Computed values

| compound | space group | case | theory | remark | result | lab value |
|---|---|---|---|---|---|---|
| cubic Ta5Nb3 | Im-3m, cubic | - | DFT-PBEsol | - | average volume per atom 18 Å^3/atom | - |
| wurtz-kesterite Ag2ZnSiS4 | - | biaxial ε_∥ = -1.5%, (010) plane | DFT-r2SCAN | - | lowest optical phonon frequency at Γ (imaginary shown as negative) 32.82 cm-1; mean high-frequency relative permittivity 5.846; mean long-wavelength refractive index 2.418 | - |
| α-Sn | Fd-3m | - | DFT (LDA) | without LO-TO splitting | top zone-centre optical mode 185 cm-1 | Sn (alpha-Sn, diamond structure, Fd-3m): highest zone-centre phonon 197 cm⁻¹ (film, Raman spectroscopy) |
| Mn3B7O13F boracite | - | at T = 600 K | r2SCAN+U | - | median mean free path Λ of thermal energy carriers 46 nm; median v_g (heat carriers) 4.2 km/s; median relaxation time τ of the heat carriers 7.5 ps | - |
| tetragonal NaCaSb | P4/nmm, tetragonal | - | DFT-r2SCAN | - | ρ 3.49 g/cm^3; decomposition energy ΔE_d (compound minus competing phases) 14 meV/atom; cohesive energy 2.85 eV/atom | - |
| Ra2PoO | P4/nmm | - | r2SCAN+rVV10 | - | polonium 6p occupation number per atom 5.4; polonium 6p band centre (filled states only, valence band top at zero) -0.77 eV; oxygen 2p occupation number per atom 5.5; oxygen 2p band centre (filled states only, valence band top at zero) -1.26 eV | - |
| K5AuI4 | I4/mmm | - | DFT (LDA) | - | elastic stiffness c33 44.49 GPa; elastic stiffness c44 2.60 GPa; Poisson's ratio (Voigt–Reuss–Hill average) 0.326; longitudinal acoustic velocity (polycrystalline average) 2.609 km/s; transverse sound velocity v_t of the polycrystalline aggregate 1.325 km/s; Debye temperature from elastic wave velocities 131.3 K | - |
| rhombohedral CoCu6 | R-3m, rhombohedral | - | DFT-PBEsol | - | calculated bandgap energy 0.0 eV | - |
| monoclinic Co2P2O7 (cobalt pyrophosphate) | C2/m, monoclinic | - | r2SCAN+rVV10 | - | maximum local spin moment 2.678 Bohr magnetons | - |
| non-crystalline Sb0.42Te0.58 | - | - | r2SCAN with HSE06's shift | a learned potential made the glass; this method failed a lab check: Tauc gap, between like materials | calculated optical band gap E_g from the Tauc plot 0.691 eV | - |
| tetragonal WMoB2 | I4_1md, tetragonal | - | DFT-r2SCAN | - | real part ε_1 of the complex permittivity for 633 nm light -3.5; imaginary relative permittivity (2nk) at 633 nm 31 | - |
| triclinic BaGeO3 (barium germanate) | P-1, triclinic | - | DFT-r2SCAN | - | shear modulus G 22.2 GPa; Young's modulus E 59.5 GPa; Poisson ratio (ν) 0.34; ρ 5.02 g/cm^3; bulk modulus 62.4 GPa; universal anisotropy factor A_U 2.2 | BaGeO3 (hexagonal): density 4.73 g/cm³ |
| monoclinic K2FeF5·H2O | C2/c, monoclinic | - | r2SCAN+U | has imaginary modes | largest imaginary phonon frequency -30 cm-1; highest phonon frequency ω_max 3350 cm-1; highest zone-centre LO frequency 3350 cm-1 | - |
| Ba2Ca2BiSbO | I4mm | - | r2SCAN+rVV10 | - | mass-specific isochoric heat capacity at 298 K 0.238 kJ/(kg K) | - |
| (11-22) hexagonal Sc2RuZn3 surface | P6_3/mmc, hexagonal | - | DFT-r2SCAN | - | work function 3.8 eV | - |
| tetragonal PtCuAu2 | P4/mmm, tetragonal | - | DFT-r2SCAN | - | Im ε_inter at ħω = 0.5 eV 24; Im ε_inter at ħω = 0.75 eV 17; Im ε_inter at ħω = 1 eV 20; Im ε_inter at ħω = 1.25 eV 22; Im ε_inter at ħω = 1.5 eV 22; Im ε_inter at ħω = 2 eV 17 | - |
| hexagonal ZnO (zinc oxide) | P6_3mc, hexagonal | - | r2SCAN shifted to the HSE06 gap | - | calculated E_onset − E_g 0.01 eV; direct absorption onset at α = 10 μm⁻¹ 3.08 eV; direct-transition absorption coefficient α(589 nm) 0.00 per μm; photovoltaic efficiency limit of a 0.5 μm film from direct optical transitions 13.5 % | - |
| L12 ScPt3 | - | - | DFT-r2SCAN | metallic, and in good metals electrons carry most of the heat | Wiedemann–Franz estimate of κ_e at T = 300 K 45 W m-1 K-1; K/μ 2.25; compressional wave velocity 4.58 km/s; speed of sound (transverse waves) 2.42 km/s; Debye sound velocity v_D 2.70 km/s; Debye temperature (Θ_D) 321 K; minimum phonon thermal conductivity 0.83 W m-1 K-1 | - |
| orthorhombic NbW3S4Se4 | Imm2, orthorhombic | - | r2SCAN+SOC | - | electronic density of states near the Fermi level (within about 0.4 eV) 0.291 states/eV per atom | - |
| orthorhombic Ba3SrSn2 | Ibam, orthorhombic | - | r2SCAN+SOC | The undoped crystal's own electrons and holes change the coefficient by 10 μV/K or more up to 10¹⁸ per cm³ at 300 K, up to 10¹⁹ at 600 K and up to 10²⁰ at 900 K, and the second set's often at heavier doping and lower temperature too. Those values hang on the gap, and on giving electrons and holes the same relaxation time. r2SCAN usually makes a gap too narrow | undoped conductivity σ along lattice vector a divided by scattering time τ at 300 K 0.081 ×10¹⁸ per Ω m s; undoped conductivity σ along lattice vector a divided by scattering time τ at 600 K 0.81 ×10¹⁸ per Ω m s; undoped conductivity σ along lattice vector a divided by scattering time τ at 900 K 2.5 ×10¹⁸ per Ω m s; undoped conductivity σ along lattice vector b divided by scattering time τ at 300 K 0.011 ×10¹⁸ per Ω m s; undoped conductivity σ along lattice vector b divided by scattering time τ at 600 K 0.35 ×10¹⁸ per Ω m s; undoped conductivity σ along lattice vector b divided by scattering time τ at 900 K 1.5 ×10¹⁸ per Ω m s | - |
| monoclinic Ca5Al | C2/m, monoclinic | - | DFT-r2SCAN | - | K/μ 1.60; compressional wave velocity 4.70 km/s; speed of sound (transverse waves) 2.74 km/s; Debye sound velocity v_D 3.04 km/s; Debye temperature (Θ_D) 272 K; minimum phonon thermal conductivity 0.51 W m-1 K-1 | - |
| cubic LaAu2Sn | Fm-3m, cubic | - | DFT-r2SCAN | metallic, and in good metals electrons carry most of the heat | K/μ 5.40; compressional wave velocity 3.05 km/s; speed of sound (transverse waves) 1.17 km/s; Debye sound velocity v_D 1.33 km/s; Debye temperature (Θ_D) 138 K; minimum phonon thermal conductivity 0.37 W m-1 K-1 | - |
| orthorhombic SeO3 (selenium trioxide) | Cmcm, orthorhombic | under an applied pressure of 1 GPa | DD-PBE0 | - | calculated E_g (direct) 6.354 eV | - |
| monoclinic CaMo3(BO3)4 | C2, monoclinic | - | r2SCAN+U | - | paramagnetic Curie–Weiss temperature 11 K | - |